Calculated properties

According to r2SCAN, IrPtGe2 (space group Pmc21) has a PDOS(E_F) of iridium 5d orbitals per eV per atom of Ir of 0.17, a PDOS(E_F) of platinum 5d orbitals per eV per atom of Pt of 0.095, a PDOS(E_F) of germanium 4s orbitals per eV per atom of Ge of 0.024 and a PDOS(E_F) of germanium 4p orbitals per eV per atom of Ge of 0.11.
At the r2SCAN+U level, Ca2YCuOs4O14 (space group #5) shows a formation enthalpy of -1.95 eV/atom.
At the r2SCAN level, CaEu2NbO6 (space group #14) shows a maximum ρλ over the transport axes of 698 ×10⁻¹⁶ Ω m².
According to r2SCAN, BaNiScS3 (space group #2) has a C11 of 127 GPa, a C12 of 41.1 GPa, a C13 of 30.4 GPa, a C22 of 92.5 GPa, a C23 of 42.2 GPa and a C33 of 112 GPa.
At the r2SCAN level, Ag4AuIn (space group #12) shows a principal component of the electric field gradient at the indium site of 1.90 ×10²¹ V/m², a η_Q(In) of 0.83, an In quadrupolar coupling constant C_Q (absolute value) of 35.5 MHz and a max. NQR freq. (In) of 5.58 MHz.
According to r2SCAN, NbRu5Ga4 (space group #123) has a plasma frequency of 4.99 eV, a Fermi velocity v_F (rms) of 4.84 ×10⁵ m/s, a product of electrical resistivity ρ and carrier mean free path λ of 12.3 ×10⁻¹⁶ Ω m², a minimum plasma energy ħω_p of 2.73 eV, a largest principal plasma frequency of 5.80 eV and a ρλ product along the best axis of 9.19 ×10⁻¹⁶ Ω m².
According to r2SCAN, Pt5Ge (space group #12) (remark: metallic, and in good metals electrons carry most of the heat) has a bulk-to-shear modulus ratio of 4.49, a longitudinal wave velocity of 4.03 km s⁻¹, a shear wave velocity of 1.67 km s⁻¹, an average sound velocity of 1.89 km s⁻¹, a θ_D of 226 K and a κ_L,min of 0.66 W/(m K).
At the r2SCAN level, La4Zn2N (space group #12) shows a volume per atom of 26.1 Å^3/atom.
At the r2SCAN level, CaPd2Si3 (space group #12) shows a volume per atom of 16.8 Å^3/atom.
At the r2SCAN level, K3NpO4 (space group #13) shows an energy above the convex hull of 0.0 meV/atom, an atomization energy per atom of 4.75 eV/atom, a mass per unit volume of 4.87 g/cm^3 and a formation enthalpy with spin-orbit coupling of -2.489 eV/atom.
According to PBEsol, the (100) surface of Ba4SbBiO (space group I4mm) (10.4 Å film) has a surface ionization energy of 2.27 eV.
According to r2SCAN, SnSiGe2 (space group #25) (under 4.5 GPa) has a volume per atom of 23.5 Å^3/atom.
At the r2SCAN+rVV10 level, Li(H2S)(SH) (space group C2/m) shows an energy above the convex hull of 35 meV/atom, an atomization energy per atom of 2.95 eV/atom and a mass per unit volume of 1.26 g/cm^3.
According to r2SCAN+rVV10, BaBiF5 (space group #14) has a bulk modulus of 44 GPa.
At the r2SCAN level, a (101) slab of MgPt5P (space group #123) (terminated by a half-occupied layer of Pt, with Pt and Pt beneath) shows a scalar surface stress ½ Tr f (positive if tensile) of 0.5 N/m.
According to r2SCAN, YPt9In2 (space group #123) has a lightness in the CIE L*a*b* color space of 83, an a* (CIELAB colour) of -2, a colour coordinate b* of -1 and a metric chroma C*_ab of 2.
According to r2SCAN+rVV10, NbI5 (space group #14) has a Nb 4d electron count per atom (filled states) of 3.9, an I 5p electron count per atom (filled states) of 5.1 and an occupied I 5p band centre relative to the VBM of -2.07 eV.
According to EAM (force field), MoNi5 (space group #189) has an arithmetic mean of the Voigt and Reuss shear moduli of 48.51 GPa, a Young's modulus (Voigt–Reuss–Hill average) of 131.4 GPa, a C11 of 245.6 GPa, a C12 of 160.0 GPa, a C13 of 73.93 GPa and a C33 of 258.4 GPa.
At the r2SCAN level, CaHN (space group #107) (lattice parameters set to SrHN values) (remark: without LO-TO splitting) shows a highest optical phonon frequency at Γ of 3296 cm⁻¹.
At the r2SCAN level, Y2O(CN2)2 (space group C2/c) shows a C44 of 58.8 GPa, a C55 of 58.3 GPa, a C66 of 45.0 GPa, a C15 of 12.6 GPa, a C25 of 3.0 GPa and a C35 of 1.1 GPa.
At the r2SCAN level, Hf2ZrCu (space group #123) shows a PDOS(E_F) of hafnium 5d orbitals per eV per atom of Hf of 0.80, a PDOS(E_F) of zirconium 4d orbitals per eV per atom of Zr of 0.38 and a PDOS(E_F) of copper 3d orbitals per eV per atom of Cu of 0.099.
At the r2SCAN+U level, Ra4Nb3VO12 (space group Im-3m) shows a Nb–O nearest-neighbor distance of 1.98 angstrom, a V–O nearest-neighbor distance of 2.16 angstrom and a Ra–O nearest-neighbor distance of 2.93 angstrom.
At the HSE06 level, Ba2TiMnSe6 (space group P-3m1) (+2.25% biaxial strain in the (0001) plane, other dimensions held) (remark: not the ground state) shows a computed band gap of 0.00 eV.
At the r2SCAN+rVV10 level, C4H8AgNO4S2 (space group #14) shows a volume per atom of 10.1 Å^3/atom. When it is measured, the volume is 10.65 Å³/atom (296 K, diffraction).
According to PBEsol, Ba4TeSI2 (space group #10) has a volume per atom of 38.7 Å^3/atom.
According to r2SCAN, YbBi2O4Br (space group P4/mmm) (at 300 K) has a lattice thermal conductivity κ_L of 7.1 W/(m K), a lattice contribution to thermal conductivity in the isotopically pure limit of 7.1 W/(m K), a lattice thermal conductivity at a crystallite size of 100 nm of 5.0 W/(m K), a thermal diffusivity due to phonons of 3.4 mm²/s, an isochoric heat capacity per unit volume of 2.07 MJ/(m³ K) and a specific-heat-weighted anharmonic phonon linewidth in percent of frequency of 2.5.
According to HSE06, B5Al2P4As3 (space group #160) (remark: doubtful: it includes the strain energy of another functional's geometry) has a formation enthalpy of -0.19 eV/atom.
At the r2SCAN+U level, CuTiO3 (space group #9) shows a largest atom-resolved magnetic moment of 0.64 μ_B, a μ_0M_s of 0.00 T and an energy advantage of parallel spin alignment over the best alternative arrangement of -14 meV per magnetic atom.
At the PBEsol level, CoNiCuAl3 (space group #51) (SL with (m, n) = (2, 2)) shows a volume per atom of 11.9 Å^3/atom.
At the r2SCAN+U level, Sr4NiRe2O12 (space group #166) shows an energy above the convex hull of 0.0 meV/atom, a mass per unit volume of 6.85 g/cm^3 and a formation enthalpy with spin-orbit coupling of -2.542 eV/atom.
According to PBEsol, hexagonal PtSn has an average DOS within approximately ±0.2 eV of the Fermi level of 0.363 states/eV per atom and an average Fermi velocity of 10.31 10⁵ m/s.
According to r2SCAN+rVV10 with HSE06 band edges, a bilayer with HfNI on top of HfNCl has a CBO (HfNI relative to HfNCl) of 0.274 eV.